[r²SCAN, harmonic] YNb2N4 (space group Cmcm, no. 63): upper-to-lower edge frequency ratio of the lowest phonon band gap (r2SCAN, 1 if no gap) = 1.02, r2SCAN ZPE = 66.7 meV per atom, entropy of lattice vibrations at 298 K at the r2SCAN level = 135.8 J/(mol K)
[r²SCAN+rVV10] AuSnTe4 (space group P2/m, no. 10): energy above the convex hull = 78 meV per atom, cohesive energy Ec = 2.94 eV/atom, DOS at the Fermi level = 0.38 per eV per atom, unenhanced Sommerfeld coefficient γ = 5.34 mJ/(mol K²), crystal density = 7.15 g/cm³, DFT+SOC formation energy = -0.054 eV/atom
[r²SCAN+rVV10] potassium thioantimonate (K3SbS4) (space group Cmc21, no. 36): heat capacity Cv at 50 K = 71.2 J/(mol K), heat capacity Cv at 100 K = 129.6 J/(mol K), heat capacity Cv at 200 K = 172.8 J/(mol K), heat capacity Cv at 298 K = 186.4 J/(mol K), heat capacity Cv at 600 K = 196.0 J/(mol K), heat capacity Cv at 1000 K = 198.4 J/(mol K)
[r2SCAN] SrMg2Ni2 (space group I4/mmm): energy above the convex hull = 127 meV per atom, cohesive energy Ec = 2.91 eV/atom, DOS at the Fermi level = 0.51 per eV per atom, unenhanced Sommerfeld coefficient γ = 5.95 mJ/(mol K²), crystal density = 4.17 g/cm³
[r²SCAN, quasi-harmonic to first order, at constant pressure, with the electrons' part, if any] Lu4Zr3O12 (space group P-1, no. 2): heat capacity at constant pressure at 300 K (r2SCAN) = 376 J/(mol K)
[r2SCAN] Ti2V4In3N3 (space group C2/c, no. 15): energy above the convex hull = 67 meV per atom, cohesive energy Ec = 5.04 eV/atom, DOS at the Fermi level = 0.35 per eV per atom, unenhanced Sommerfeld coefficient γ = 10.0 mJ/(mol K²), crystal density = 6.88 g/cm³
[r2SCAN] Co4SnSb12 (space group Im-3, no. 204): energy above the convex hull = 86 meV per atom, cohesive energy Ec = 3.15 eV/atom, DOS at the Fermi level = 0.36 per eV per atom, unenhanced Sommerfeld coefficient γ = 14.4 mJ/(mol K²), crystal density = 7.90 g/cm³, DFT+SOC formation energy = -0.045 eV/atom
[r²SCAN+rVV10] a-(SnO2)0.765(In2O3)0.167(Al2O3)0.068 (remark: a learned potential made the glass): phonon contribution to the entropy at 300 K = 2.37 k_B per atom, energy of zero-point motion = 68.9 meV per atom
[r2SCAN] YNiGa3 (space group Pnma): energy above the convex hull = 15 meV per atom, cohesive energy Ec = 4.08 eV/atom, DOS at the Fermi level = 0.34 per eV per atom, unenhanced Sommerfeld coefficient γ = 4.00 mJ/(mol K²), crystal density = 6.95 g/cm³
[r²SCAN, quasi-harmonic to first order, at constant pressure, with the electrons' part, if any] Mg2SiO4 (space group P-3m1): heat capacity at constant pressure at 300 K (r2SCAN) = 119.0 J/(mol K) [experiment: Mg2SiO4 (Pnma): heat capacity = 118.5 J/(mol K) (298.15 K, evaluated table of thermochemical data)]
[r2SCAN] Zr3AlC2 MAX phase: specific heat c at T = 300 K = 0.380 kJ/(kg K), electronic heat capacity = 1.2 J/(mol K)
[r2SCAN] MnCo10B3 (space group Fm-3m): energy above the convex hull = 78 meV per atom, cohesive energy Ec = 5.02 eV/atom, DOS at the Fermi level = 0.88 per eV per atom, unenhanced Sommerfeld coefficient γ = 29.0 mJ/(mol K²), crystal density = 8.06 g/cm³
[r²SCAN+rVV10] AgCuCdGeSe4 (space group I-4, no. 82): lattice vibrational entropy at 50 K = 61.6 J/(mol K), lattice vibrational entropy at 100 K = 139.2 J/(mol K), lattice vibrational entropy at 200 K = 252.8 J/(mol K), lattice vibrational entropy at 298 K = 327.2 J/(mol K), lattice vibrational entropy at 600 K = 464.0 J/(mol K), lattice vibrational entropy at 1000 K = 564.8 J/(mol K)
[r²SCAN+U] TlPu3Br8 (space group R-3m): energy above the convex hull = 44 meV per atom, DOS at the Fermi level = 0.59 per eV per atom, unenhanced Sommerfeld coefficient γ = 16.8 mJ/(mol K²), crystal density = 4.99 g/cm³, Fermi-level DOS including spin-orbit effects = 0.63 per eV per atom
[r2SCAN] LaB2O4Cl (space group P-1): lattice vibrational entropy at 50 K = 12.0 J/(mol K), lattice vibrational entropy at 100 K = 42.4 J/(mol K), lattice vibrational entropy at 200 K = 100.8 J/(mol K), lattice vibrational entropy at 298 K = 147.2 J/(mol K), lattice vibrational entropy at 600 K = 251.2 J/(mol K), lattice vibrational entropy at 1000 K = 341.6 J/(mol K)
[r²SCAN+U+rVV10] cesium titanium trichloride (CsTiCl3) (space group C2/m, no. 12): lattice vibrational entropy at 50 K = 33.0 J/(mol K), lattice vibrational entropy at 100 K = 79.0 J/(mol K), lattice vibrational entropy at 200 K = 148.0 J/(mol K), lattice vibrational entropy at 298 K = 194.0 J/(mol K), lattice vibrational entropy at 600 K = 278.5 J/(mol K), lattice vibrational entropy at 1000 K = 342.0 J/(mol K)
[PBEsol+DMFT] alpha-Sr2VO4, ε_biax = -1% in the (100) plane: electronic specific heat coefficient = 34.258 mJ/(mol K²)
[r2SCAN] ScMg3 (space group P4/mmm, no. 123): energy above the convex hull = 7 meV per atom, cohesive energy Ec = 2.32 eV/atom, DOS at the Fermi level = 0.67 per eV per atom, unenhanced Sommerfeld coefficient γ = 6.32 mJ/(mol K²), crystal density = 2.13 g/cm³
[r²SCAN+rVV10] amorphous Nb78Ga15Ti7 oxide (remark: a learned potential made the glass; the cells have voids): phonon contribution to the entropy at 300 K = 2.32 k_B per atom, energy of zero-point motion = 72.1 meV per atom
[r²SCAN+rVV10] a-(Al2O3)0.575(GeO2)0.425 (remark: a learned potential made the glass): phonon contribution to the entropy at 300 K = 1.73 k_B per atom, energy of zero-point motion = 87.6 meV per atom
[r2SCAN] W2Cr4Al3C3 (space group C2/c): energy above the convex hull = 84 meV per atom, cohesive energy Ec = 5.39 eV/atom, DOS at the Fermi level = 0.48 per eV per atom, unenhanced Sommerfeld coefficient γ = 13.6 mJ/(mol K²), crystal density = 8.04 g/cm³, DFT+SOC formation energy = -0.085 eV/atom
[PET-MAD, harmonic, on a structure that the potential relaxed and DFT didn't] NiTi2Te5 (space group Cmcm, no. 63): upper-to-lower edge frequency ratio of the lowest phonon band gap (machine-learning potential, 1 if no gap) = 1, vibrational zero-point energy calculated with a machine learning force field = 24.0 meV per atom, vibrational contribution to the entropy at T = 298 K (ML potential) = 328.0 J/(mol K)
[r2SCAN] Sr3SiP4 (space group Pnma, no. 62): lattice vibrational entropy at 50 K = 24.8 J/(mol K), lattice vibrational entropy at 100 K = 81.6 J/(mol K), lattice vibrational entropy at 200 K = 178.4 J/(mol K), lattice vibrational entropy at 298 K = 248.0 J/(mol K), lattice vibrational entropy at 600 K = 380.0 J/(mol K), lattice vibrational entropy at 1000 K = 480.8 J/(mol K)
[r2SCAN] Mn2RhAu (space group Pmmm, no. 47): energy above the convex hull = 0.0 meV per atom, cohesive energy Ec = 4.26 eV/atom, DOS at the Fermi level = 0.13 per eV per atom, unenhanced Sommerfeld coefficient γ = 1.16 mJ/(mol K²), crystal density = 11.39 g/cm³, DFT+SOC formation energy = -0.447 eV/atom